r2SCAN meta-GGA gives B2 RuAl a density of electronic states g(E) within roughly 0.2 eV on either side of the Fermi level of 0.747 states/eV per atom, an average band velocity magnitude at E<sub>F</sub> of 5.860 10⁵ m/s, a ħω_p (directional average) of 8.025 eV and a mean ρ<sub>0</sub> × λ over crystal directions of 5.566 10⁻¹⁶ Ω m².
DFT (PBE) predicts that NaVSe2 in P2/c has a maximum local magnetic moment of 1.84 μ_B, a μ<sub>0M</sub> of 0.28 T, a modulus of the electron spin polarization P(E<sub>F</sub>) of 100 % and an energetic preference for ferromagnetism over the lowest-lying alternative ordering of 30 meV per magnetic atom.
SevenNet-l3i5 (machine-learned potential) gives NaInSe<sub>2</sub> in R-3m (-1.2% (0001) biaxial strain) a volume per atom of 24.4 A^3/atom. In experiments on unstrained NaInSe2 (R-3m), the volume is 23.79 Å³/atom (diffraction).
DFT (PBEsol) predicts that rock-salt PbTe in Fm-3m (+1.5% biaxial strain in the (001) plane) (remark: doubtful) has an average electronic part of the relative permittivity of 28.90 and an isotropically averaged refractive index n(λ → ∞) of 5.376. Measurements on unstrained PbTe (Fm-3m) find an electronic permittivity of 32.8. Measurements on unstrained PbTe (rock salt, Fm-3m) find a refractive index of 5.7 (300 K).
PET-MAD-S 1.6 (machine-learned potential) predicts that ZrSiC<sub>2</sub> in P3m1 has a second-order elastic constant C<sub>44</sub> of 76.42 GPa, a ν (Hill average) of 0.287, a speed of sound (longitudinal, polycrystalline) of 7.751 km s⁻¹, a polycrystalline transverse sound velocity of 4.233 km s⁻¹ and a θ<sub>D</sub>^el of 591.1 K.
PBEsol+DMFT at 600 K with a fixed double counting, paramagnetic predicts that LaMn<sub>4</sub>Sn<sub>2</sub> in P4<sub>2</sub>/mnm (double counting: fixed, kelvin: 600) has a DMFT spectral gap in the paramagnetic state of 0.0 eV, a largest screened local moment along one axis from paramagnetic DMFT of 3.7 μ_B and a largest DMFT instantaneous on-site magnetic moment (z component) of 3.78 μ_B.
r2SCAN meta-GGA gives B1 YC a magnetic moment of 0.00 μB per atom.
DFT (PBEsol) predicts that SnSiO<sub>4</sub> in I-4 has a VRH shear modulus G of 13.11 GPa, a VRH Young's modulus of 32.04 GPa, a second-order elastic constant C<sub>11</sub> of 45.83 GPa, a second-order elastic constant C<sub>12</sub> of -6.17 GPa and a second-order elastic constant C<sub>13</sub> of 15.39 GPa.